First-principles data

Within r2SCAN+U, SrNi(PO4)2 [C2/m] is found to have an energy offset between the first and second valence bands of 0.00 eV.

ScNi4Cd [F-43m] was studied in HISS, where its V/N equals 13.1 Å³ per atom.

Within DFT-HSE06, Ga2InNi2 [P-3m1] is found to have a calculated bandgap energy of 0.00 eV.

Within PET-MAD-S 1.6 (machine-learned potential), IrWZrHf [F-43m] is found to have a V/N of 17.9 Å³ per atom.

Within PET-MAD-S 1.6 (machine-learned potential), Cd2SnS2Te [P3m1] is found to have a wavenumber of the lowest-lying optical phonon at the Brillouin zone centre (negative if imaginary) of 40.23 cm^-1.

Within DFT-r2SCAN, an Al substitutional on Ga in Ga2Se2Te [I41md] (1 in 12) is found to have a cell parameter a of 7.336 Å, a unit-cell parameter c of 10.81 Å, an average distance from the dopant site to its 4 nearest neighbors of 2.468 Å and a volume change per atom of -0.166 %.

Cu2LuO4 [I41/a] was studied in r2SCAN shifted to the HSE06 gap, where its no(589 nm) equals 3.47 and its nc(589 nm) equals 3.98.

Cd3AsI2Cl [Pm] was studied in DFT-HSE06, where its calculated bandgap energy equals 1.72 eV.

Within DFT-r2SCAN, the neutral Ta vacancy in Cr3Si-type Ta3Si (Ta-rich) is found to have a defect formation enthalpy ΔHf of 2.08 eV.

RbPuTe2 [R-3m] was studied in r2SCAN+rVV10, where its hole effective mass in the ab plane equals 0.25 m0 and its hole effective mass along [001] equals 2.5 m0.

Within DFT-HSE06, PdS2Cl6 [P-1] is found to have a calculated minimum direct band gap of 2.85 eV and a calculated Eg^SOC of 2.82 eV.

a-Al0.69Ba0.17Hf0.14O1.49 was studied in r2SCAN+rVV10 (remark: a learned potential made the glass), where its density d equals 4.47 g/cm³.

Ag6PtPd5 [Immm] was studied in DFT-r2SCAN, where its DOS at EF equals 0.35 per eV per atom.

Within r2SCAN+rVV10, a-Ge0.39Se0.31Ga0.3 (remark: a learned potential made the glass) is found to have a harmonic specific heat at 500 K of 0.331 J/g·K and a harmonic specific heat at 600 K of 0.333 J/g·K.

Within DFT-r2SCAN, LaRh4In [F-43m] is found to have a CIELAB lightness of 85, a CIELAB a* of -4, a CIELAB b* (+ yellow, − blue) of 5 and a CIELAB chroma C* of 6.

Within DFT-HSE06, substitutional B on the Si site at the C49-TiSi2(131)/Si(111) interface (1.3×10¹⁴ per cm²) (remark: another sort of site lies lower; an idealized interface; the same calculation in r2SCAN failed its lab check) is found to have a ΔE_seg (bulk Si → interface) of -0.74 eV, a dopant energy at the interface minus that in bulk C49-TiSi2 of -0.02 eV, a ΔE_part = E(in C49-TiSi2) − E(in Si) of -0.73 eV and a ΔSBH for electrons (doped − undoped) of 0.05 eV.

AuAg2La3 [P4/mmm] was studied in DFT-r2SCAN, where its Im ε_inter at ħω = 3 eV equals 5.9 and its Im ε_inter at ħω = 5 eV equals 8.2.

HgCu2SiSe3S [Cm] (at 300 K) was studied in DFT-r2SCAN, where its κL,a equals 1.4 W m⁻¹ K⁻¹, its lattice thermal conductivity along the b axis equals 1.3 W m⁻¹ K⁻¹ and its κL,c equals 1.2 W m⁻¹ K⁻¹.

Within r2SCAN with HSE06's shift, a-Si0.53Li0.29Al0.18O1.48 (remark: a learned potential made the glass) is found to have a calculated optical gap E_opt from Tauc extrapolation of 6.641 eV and a n (λ = 633 nm) of 1.536.

As measured, Lu2Si2O7 (C2/m) has a thermal conductivity of 8.7 W/(m K) (polycrystal, 295 K, steady-state thermoreflectance). Within DFT-r2SCAN, thortveitite-type Lu2Si2O7 (temperature: 300) is found to have a r2SCAN BTE lattice thermal conductivity along c at room temperature of 9.20 W m⁻¹ K⁻¹.

Within DFT-r2SCAN, CrMoNbTa [F-43m] is found to have a C_abs/V of a small sphere in water (400–700 nm) of 10 μm²/μm³ and a C_abs/V of a small sphere in water (700–1350 nm) of 4.7 μm²/μm³.

Within DFT-PBEsol, Mo2TiNb [Imm2] is found to have a wavenumber of the lowest-lying optical phonon at the Brillouin zone centre (negative if imaginary) of 174.9 cm^-1, an e-ph coupling constant of 0.434 and a mean free path le of conduction electrons at room temperature of 7.440 nm.

Ag2CsOCl [P4/mmm] was studied in DFT-PBEsol, where its V/N equals 23.5 Å³ per atom.

The (110) surface plane of ZnNiTh2Ge2 [Pmm2] was studied in DFT-r2SCAN, where its surface energy γ equals 1.37 J/m².